Computed values

| Compound | Symmetry | Case | experiment | Functional | Atomic volume [A^3/atom] |
|---|---|---|---|---|---|
| Au2Ti4N3 | P-3m1 | - | - | PBEsol | 12 |
| Y2PtZnO6 | R-3 | - | - | HSE06 | 12 |
| Ti2VC | P63/mmc | - | - | PBEsol | 13 |
| MgCo2Cl6 | C2/m | - | - | r²SCAN+U+rVV10 | 24 |
| Na2CdSn | P63/mmc | - | volume = 27.25 Å³/atom (diffraction) | r²SCAN | 27 |
| ScCo4Zn | F-43m | under uniaxial strain of +4.5% in the [111] direction | - | HSE06 | 14 |
| TiSeHBr | R3m | - | - | HSE06+D3 | 17 |
| K2HgBr3Cl | Cm | - | - | LDA | 30 |
| ordered Sr0.25Ca0.75Po | Pm-3m | - | - | HSE06 | 36 |
| SbAsP2 | Cm | - | - | r²SCAN+D4 | 26 |
| Cs2Ag2ThS4 | C2/m | - | - | r²SCAN+rVV10 | 28 |
| hcp Re | P63/mmc | - | volume = 14.71 Å³/atom (diffraction) | MS2 | 14 |
| ordered Ba0.25Sr0.25Ca0.5O | Cmmm | - | - | PBEsol | 16 |
| Pb4AlSb3O13 | R3m | - | - | r²SCAN | 13 |
| SrPbCl4 | R-3m | (2,2) superlattice | - | r²SCAN | 29 |
| ordered Ge0.75Si0.25 | Imm2 | - | - | r²SCAN | 22 |
| SmCoSi | P4/nmm | - | - | r²SCAN | 18 |
| Sr2Ga2Ge | C2/m | - | - | r²SCAN | 27 |
| Mo4Rh | R-3m | - | - | r²SCAN+SOC | 15 |
| grossite CaAl4O7 | - | - | volume = 12.42 Å³/atom (295 K, diffraction) | revPBE | 13 |
| Fe2Au5As3 | Cmc21 | - | - | r²SCAN+rVV10 | 18 |
| ordered HgSe0.5S0.5 | P-4m2 | (1,1) superlattice | - | r²SCAN | 28 |
| CaHo2ZrN4 | Fmm2 | - | - | r²SCAN | 14 |
| PtNiCu6 | P4/mmm | - | - | EAM (force field) | 12 |